Calculated properties

* BiPd2ZrS6 (P2/m): r2SCAN+rVV10 mean atomic volume 21 Å3/atom
* Ge3Si11 (R3m): DFT (r2SCAN) mean atomic volume 21 Å3/atom
* Ta<sub>8</sub>Zr<sub>3</sub>Nb (C2/m): DFT (r2SCAN) mean atomic volume 19 Å3/atom
* ZrNbSi2 (P21/m): DFT (PBEsol) mean atomic volume 16 Å3/atom
* Mg<sub>6</sub>NiPtPd<sub>4</sub> (I4/mmm), +1.6% axial strain in the [001] direction: DFT (r2SCAN) mean atomic volume 15 Å3/atom
* Y<sub>2</sub>Au<sub>2</sub>Sn (P4<sub>2</sub>/mnm): DFT (r2SCAN) mean atomic volume 23 Å3/atom
* ordered Cs<sub>0.5</sub>K<sub>1.5</sub>AgSb (Pm): r2SCAN+rVV10 mean atomic volume 35 Å3/atom
* TcBe (Pmma): DFT (PBEsol) mean atomic volume 11 Å3/atom
* Na<sub>2</sub>Pa<sub>2</sub>O<sub>5</sub>Cl<sub>2</sub> (I4/mmm): DFT (r2SCAN) mean atomic volume 20 Å3/atom
* IrPd<sub>2</sub>NiSi<sub>4</sub> (Pm): DFT (r2SCAN) mean atomic volume 14 Å3/atom
* La<sub>2</sub>PtAu (Pmc2<sub>1</sub>): DFT (r2SCAN) mean atomic volume 26 Å3/atom
* Ir<sub>3</sub>PtCoNi (Pm), superlattice with a 1 + 1 repeat: PET-OMat-S (machine-learned potential) mean atomic volume 14 Å3/atom
* C<sub>8</sub>H<sub>4</sub>N<sub>2</sub>S<sub>2</sub> (P2<sub>1</sub>/c), external pressure of 1.5 GPa: HSE06+D3 mean atomic volume 11 Å3/atom [lab value: C8H4N2S2 (P21/c) at ambient pressure: volume 11.69 Å³/atom (153 K, diffraction)]
* Ga<sub>7</sub>N<sub>3</sub>Sb<sub>4</sub> (R3): DFT (r2SCAN) mean atomic volume 20 Å3/atom
* InVO<sub>4</sub> (Cmcm): r2SCAN+U mean atomic volume 14 Å3/atom [lab value: volume 13.53 Å³/atom (diffraction)]
* VRh<sub>2</sub>Cu (P4/mmm): DFT (r2SCAN) mean atomic volume 13 Å3/atom